CaMn2As2 (#139)
functional: r2SCAN shifted to the HSE06 gap
calculated absorption onset energy minus bandgap: 0.59 eV
direct optical absorption onset E_onset at 10 μm⁻¹: 1.44 eV
α at 589 nm (direct transitions only): 21 per μm
theoretical maximum power conversion efficiency of a 0.5 μm thick solar cell from direct absorption: 13.8 %

Er3Ni6Ga2 (Im-3m)
functional: r2SCAN
ΔSC (no 4f moments): 0.082 meV
λL (no 4f moments): 110 nm
coherence length in the absence of 4f local moments: 390 nm
phonon-enhanced Sommerfeld coefficient: 22 mJ/(K² mol of formula units)
total density of states at EF (spin up + spin down): 0.59 per eV per atom
intraband plasma frequency Ωp: 2.2 eV

LiGdCu2P2 (#164)
functional: r2SCAN
D(EF): 0.047 per eV per atom

(11-20) Nb4B2SnAs surface (#187), 5.0 Å thick layer
functional: HSE06
density of states within about 0.2 eV of the Fermi energy: 0.362 states/eV per atom

crystalline CrW/a-HfSiO4, interfacial oxygen 4.5 nm⁻²
functional: r2SCAN with HSE06 band edges
remark: a learned potential made the glass; doubtful
Schottky barrier height for holes: 3.851 eV

ThOSe (P4/nmm), O on Se's site, in the growth that favours it most
functional: r2SCAN with HSE06 band edges
ΔHf (EF = E_VBM + Eg/2): 1.75 eV

BaMg2FeH8 (P-3m1)
functional: r2SCAN
K0: 55 GPa

Ca2MnGeO6 (#14), T/K = 600
functional: r2SCAN+U
phonon thermal conductivity (κph): 4.1 W/(m K)
isotopically pure lattice thermal conductivity: 4.1 W/(m K)
κ_lat (grain size 100 nm): 3.5 W/(m K)
phonon thermal diffusivity Dph: 1.1 mm²/s
CV/V: 3.71 MJ/(m³ K)
heat-capacity-weighted anharmonic linewidth-to-frequency ratio in percent: 4.6

ZnAl2O4 spinel (Fd-3m), -0.75% uniaxial strain along [110]
functional: PBEsol
average volume per atom: 9.4 Å^3/atom
observed: unstrained ZnAl2O4 (Fd-3m): volume = 9.44 Å³/atom (diffraction)

VRu8 (#139)
functional: HSE03
density of states within about 0.4 eV of the Fermi energy: 0.953 states/eV per atom

TiW3 (#225)
functional: r2SCAN
real part of the dielectric function at 633 nm: 1.2
imaginary relative permittivity (2nk) at 633 nm: 21

C20H12CuN2O4 (#14)
functional: HSE06
calculated Eg^dir: 3.50 eV

Na2CuF4 (#14)
functional: r2SCAN+U
Cu quadrupolar coupling constant CQ (absolute value): 114 MHz
highest ν_NQR(Cu): 57.4 MHz

(1 1 1) Ag8Sn3RuTe4S8 surface (#42)
functional: r2SCAN+rVV10
remark: perhaps lowered by a distortion
specific surface energy: 0.47 J/m^2

K3Mg2SbO6 (#12)
functional: r2SCAN with spin–orbit coupling
spin-orbit-induced spin splitting in the valence band: 0.00 meV
valence-band spin-splitting coefficient α: 0.00 eV Å
SOC-induced conduction-band spin splitting: 0.00 meV
conduction-band spin-splitting constant α: 0.00 eV Å

LiMoO2 (#227)
functional: r2SCAN+U
shear modulus of elasticity: 35 GPa
modulus of elasticity in tension: 95 GPa

barium trisulfide (#18)
functional: r2SCAN+rVV10
K/μ: 1.67
longitudinal speed of sound: 4.17 km s⁻¹
transverse sound velocity: 2.41 km s⁻¹
Debye velocity: 2.67 km s⁻¹
ΘD: 267 K
κ_min: 0.56 W/(m K)

FeTe2 (C2/m)
functional: r2SCAN
Bader partial charge averaged over Fe sites: 0.67 e
Bader partial charge averaged over Te sites: -0.33 e

NbPdPt (Cmcm)
functional: r2SCAN
D(EF): 0.47 per eV per atom

LaMoO4 (#63)
functional: r2SCAN+U
remark: without LO-TO splitting
highest Γ-point phonon frequency: 825 cm⁻¹

La6CN3F2 (#12)
functional: r2SCAN
interband part of Im ε(ω) at a photon energy of 3 eV: 2.5
interband part of Im ε(ω) at a photon energy of 5 eV: 5.8

bikitaite (Li2Al2Si4O11(OH)2·H2O) (#1)
functional: r2SCAN
K/μ: 1.41
longitudinal speed of sound: 6.47 km s⁻¹
transverse sound velocity: 3.91 km s⁻¹
Debye velocity: 4.32 km s⁻¹
ΘD: 575 K
κ_min: 1.6 W/(m K)

YN(100) (Fm-3m) deposited on NdScO3(101) (Pnma)
functional: r2SCAN+rVV10 with HSE06 band edges
remark: 4f levels left out
valence band offset Ev(film) − Ev(substrate): 1.73 eV
conduction band offset Ec(film) − Ec(substrate): -3.32 eV

Hg(IO3)2 (P21)
functional: r2SCAN
powder d_eff: 6.33 pm/V
largest second-harmonic generation d coefficient for all-parallel polarisations: 9.31 pm/V
Miller δ: 0.148 pm/V

CaPtZnAl2 (I4mm), Au substituting for Zn, 1 in 9
functional: PBEsol
energy of substitution: -0.90 eV

CaZnPb (#186)
functional: r2SCAN
bulk resistivity times mean free path along the axis where the product is largest: 186 ×10⁻¹⁶ Ω m²

Y4Ir7Ge6 (Im-3m)
functional: r2SCAN
interband part of Im ε(ω) at a photon energy of 0.5 eV: 31
interband part of Im ε(ω) at a photon energy of 0.75 eV: 16
interband part of Im ε(ω) at a photon energy of 1 eV: 5.6
interband part of Im ε(ω) at a photon energy of 1.25 eV: 8.5
interband part of Im ε(ω) at a photon energy of 1.5 eV: 11
interband part of Im ε(ω) at a photon energy of 2 eV: 17

GaIrS3 (#11), T/K = 300
functional: r2SCAN+rVV10
intragrain lattice thermal conductivity along a for a grain size of 100 nm: 5.3 W/(m K)
lattice thermal conductivity along the b axis within a single 100 nm grain: 17 W/(m K)
c-axis lattice thermal conductivity of a single 100 nm grain: 0.71 W/(m K)

amorphous Ga8Sb48Te44 (at.%)
functional: r2SCAN+rVV10
remark: a learned potential made the glass; this method failed its lab check; its conductivities tend to be low
Allen-Feldman thermal conductivity at room temperature: 0.151 W/(m K)
thermal diffusivity α at room temperature: 0.127 mm²/s

C24H22I6S6 (#2)
functional: r2SCAN with spin–orbit coupling
r2SCAN gap with SOC: 0.92 eV

A-lanthanum sesquioxide, hydrogen interstitial defect
functional: HSE06
charge-state transition level (+1/-1) referenced to the VBM: 3.34 eV
charge-state transition level (+1/-1) under the CBM: 1.97 eV

Ca2Pt3GaSi4 (#115)
functional: r2SCAN
shear modulus of elasticity: 37.3 GPa
modulus of elasticity in tension: 102 GPa
negative ratio of transverse to axial strain: 0.36
mass per unit volume: 8.04 g/cc
K: 122 GPa
universal anisotropic index: 0.34